Calculated properties

| Crystal | Space group | System | Functional | Remark | Mean atomic volume [Å³ per atom] | measured |
|---|---|---|---|---|---|---|
| orthorhombic Au3Cu5 | Cmmm, #65 | +2.4% biaxial strain in the (001) plane | DFT (PBEsol) | - | 14 | - |
| orthorhombic In3SbSe2 | Immm, #71 | at 0.5 GPa | SG4 | - | 25 | - |
| orthorhombic Sr2Cu3O5 | Cmmm, #65 | +0.8% uniaxial strain along [100] | HSE06 hybrid DFT | - | 13 | - |
| monoclinic Na3Fe2SnO6 | C2, #5 | - | r²SCAN+U | - | 11 | - |
| trigonal AgPd2Se3 | P-3m1, #164 | - | r²SCAN+rVV10 | - | 20 | - |
| orthorhombic K2(NO3)(N3) | Pca21, #29 | - | r²SCAN+rVV10 | - | 15 | - |
| trigonal KMgBiF6 | P312, #149 | at 3 GPa | rSCAN | - | 16 | - |
| tetragonal Ta2Ge | I4/mmm, #139 | - | AM05 | - | 17 | - |
| tetragonal La2YScO | P4/mmm, #123 | - | r²SCAN+rVV10 | - | 25 | - |
| cubic CsPbCl3 | Pm-3m, #221 | - | vdW-DF-cx | - | 36 | volume = 35.22 Å³/atom (diffraction) |
| trigonal Mg3Pd4Pb2 | P-3m1, #164 | - | HSE06 hybrid DFT | - | 18 | - |
| Co1.5Fe0.5B | I4/mcm, #140 | randomly substituted solid solution | r2SCAN meta-GGA | - | 9 | - |
| ScZrTaO6 | P42nm | - | MACE-MPA-0+D3(BJ) (machine-learned potential) | - | 12 | - |
| tetragonal Cs2PtH4 | I4/mmm, #139 | - | r2SCAN meta-GGA | - | 24 | - |
| cubic In2WBr6 | Fm-3m, #225 | - | DFT-LDA | - | 27 | - |
| Cs2SeCl4Br2 | I4/mmm | - | DFT (PBEsol) | - | 31 | - |
| hexagonal FePb | P6/mmm, #191 | - | DFT (PBEsol) | - | 19 | - |
| trigonal MgYAlGe2 | P3m1, #156 | - | r2SCAN meta-GGA | - | 22 | - |
| hexagonal ZrTaNb4N6 | P-6m2, #187 | - | HSE06 hybrid DFT | - | 11 | - |
| cubic MgPtIn | F-43m, #216 | - | HISS | - | 21 | - |
| InGa3P3Sb | R3m | - | DFT (PBEsol) | - | 23 | - |
| rhombohedral Mn2Fe3GaS8 | R-3m, #166 | - | HISS | doubtful | 18 | - |
| cubic BaIrAgH6 | F-43m, #216 | - | DFT (PBEsol) | - | 12 | - |
| rhombohedral MgMnS2 | R3m, #160 | - | r2SCAN meta-GGA | - | 22 | - |
| V2TaSn | Cmcm | - | HSE06 hybrid DFT | - | 16 | - |
| trigonal La6TiNbBi10 | P-31m, #162 | - | PET-OMat-S (machine-learned potential) | - | 30 | - |
| tetragonal Fe3Rh12Zn | P4/mmm, #123 | - | r2SCAN meta-GGA | - | 14 | - |
| trigonal ordered Sc2Co3In0.5Ga0.5 | P-3m1, #164 | - | DFT (PBEsol) | - | 14 | - |
| tetragonal Li6FeCl8 | I4/mmm, #139 | - | r²SCAN+U | - | 18 | - |
| Na2InGaTe4 | I-4 | - | DFT (PBEsol) | - | 35 | - |
| ZrAuCu | P-6m2 | - | EAM (force field) | - | 18 | - |
| monoclinic Cs3Pa2UAs6 | C2/m, #12 | - | r²SCAN+rVV10 | - | 33 | - |